Computed values

DFT-r2SCAN gives orthorhombic BiTa₈Hf₄Sb₂As (Pmm2, #25) a net magnetization of 0.00 μB/atom. DFT-r2SCAN gives tetragonal PuThNa₂F₈ (I-4m2, #119) a saturation magnetization of 0.39 T and a spin polarization of the density of states at the Fermi level of 96 %. DFT-r2SCAN predicts that tetragonal BiGaPt₂Zr₂ (I-42d, #122) has a theoretical band gap of 1.08 eV. DFT-PBEsol predicts that rhombohedral Cu₂MgSe₂ (R-3m, #166) has a lowest zone-center optical phonon frequency (negative if imaginary) of 67.19 cm⁻¹. DFT-r2SCAN predicts that monoclinic Pt₅CoSc₃La₆ (C2/m, #12) (two widely spaced dopants) has an average DOS within approximately ±0.4 eV of the Fermi level of 0.943 states/eV per atom and an E_int of the pair (< 0 for attraction) of -0.001 eV. DFT-r2SCAN gives tetragonal GaCoLa₂C (P4/mmm, #123) a logarithmic derivative of the magnetic moment with respect to volume of 1.49 and a modulus of hydrostatic compression of 81.1 GPa. HISS predicts that tetragonal SnAlCuS₄ (I-4, #82) has a lowest zone-center optical phonon frequency (negative if imaginary) of 91.22 cm⁻¹. DFT-HSE06 predicts that tetragonal AlCoCuO₄ (P4₁22, #91) has a largest unsigned sphere-projected magnetic moment among copper sites of 0.78 μ_B. DFT-HSE06 predicts that monoclinic Sb₄As₂Se₃ (C2/m, #12) has a theoretical band gap of 0.00 eV. DFT (LDA) gives orthorhombic CdCeCsSe₃ (Cmcm, #63) a length of lattice vector a of 4.295 angstrom, a b of 15.381 angstrom and a lattice parameter c of 11.073 angstrom. In the lab, it shows a = 4.388, b = 15.758, c = 11.424 Å (153 K, diffraction, on the paper's own axes). r²SCAN+rVV10 gives trigonal NiBiSe (P3m1, #156) an unscreened Drude plasma energy of 5.17 eV, a smallest eigenvalue of the unscreened plasma frequency tensor of 3.90 eV, an energy of the lowest-lying plasmon of 8.08 eV, a solar energy absorption of an opaque layer of 39 %, a luminous transmittance of a 10 nm thick film of 18 % and a width of the energy range where the principal components of Re ε differ in sign of 0.00 eV. r²SCAN+U predicts that orthorhombic ZrCr₂NiO₆ (Ibca, #73) has a heat of formation of -2.50 eV per atom. r²SCAN+rVV10 gives orthorhombic Rh₂LaCa₂O₇ (Cmc2₁, #36) (remark: the magnetic order is undecided) a largest atom-resolved magnetic moment of 0.27 μ_B, a saturation magnetization of 0.08 T, a magnitude of the spin polarization at the Fermi level of 99 % and an energy of the lowest non-ferromagnetic order relative to the ferromagnetic state of 1 meV per magnetic atom. DFT-r2SCAN predicts that orthorhombic Zn₆Pd₅Ni (Cmmm, #65) has a 3d-projected electron count per Ni site in the occupied bands of 9.1, a Ni 3d-band center vs. EF (occupied states) of -1.60 eV, a 4d-projected electron count per Pd site in the occupied bands of 9.6, a Pd 4d-band center vs. EF (occupied states) of -3.42 eV, a 3d-projected electron count per Zn site in the occupied bands of 10 and a Zn 3d-band center vs. EF (occupied states) of -7.51 eV. r²SCAN+U+rVV10 shifted to the HSE06 gap gives MgVBr4 (P2/m) a refractive index along the c axis at 589 nm of 1.89, a refractive index n along [100] at λ = 589 nm of 1.93 and a real part of the refractive index for E ∥ b at 589 nm of 1.94. PBEsol+DMFT gives L12 Al₃Ti a largest paramagnetic-state d-shell local moment at long times of 0.156 μ_B, a max. instantaneous d moment of 1.655 μ_B and a QP mass enhancement of 1.130. DFT-r2SCAN gives trigonal V₄Ge₂CN (P-3m1, #164) an average volume per atom of 11.8 Å³ per atom. DFT-r2SCAN gives the cubic Pt₂Nd(331) surface (Fd-3m, #227) (terminated by a half layer of Pt, with Nd beneath) a shift of the outer Pt atoms toward the vacuum, relative to the slab midplane of -0.27 angstrom. r²SCAN+rVV10 predicts that Sr2Pt3AuBi4 (P-4m2) has a colour parameter L* of 76, an a* value of 4, a yellowness (b*) of 8 and a colour coordinate C* (CIELAB) of 9. DD-RSH-CAM gives a K-on-Ba substitution in monoclinic Ba₂GeO₄ (P2₁/c, #14) (on the 4e position, fractional coordinates 0.32, 0.66, 0.58) a transition level ε(0/+1) measured from the VBM of 1.59 eV, a transition level ε(0/+1) measured down from the CBM of 5.97 eV, a transition level ε(-1/0) measured from the VBM of 2.26 eV and a transition level ε(-1/0) measured down from the CBM of 5.30 eV. DFT-r2SCAN gives tetragonal ZnCdGe₂P₄ (I-4, #82) a NLO coefficient d_powder of 93.8 pm/V, a maximum SHG coefficient d for parallel pump and harmonic polarizations of 128 pm/V and a Miller's ratio of 0.100 pm/V. r²SCAN with HSE06 band edges gives a Nd-on-Li substitution in orthorhombic Li₂GeO₃ (Cmc2₁, #36) (at the chemical potential limit most favorable to the defect) (remark: further charges may be stable) a formation energy at the VBM for charge state +2 of -4.30 eV, a formation energy at the VBM for charge state +1 of 0.11 eV and a formation energy at the VBM for charge state 0 of 3.42 eV. PET-OMAD-S (machine-learned potential) predicts that hexagonal Cu₂Ge₃ (P6₃/mmc, #194) has an average volume per atom of 15.9 Å³ per atom. DFT-HSE06 gives triclinic V₄CoNiO₁₂ (P1, #1) a largest unsigned sphere-projected magnetic moment among cobalt sites of 2.60 μ_B and a largest unsigned sphere-projected magnetic moment among nickel sites of 1.71 μ_B.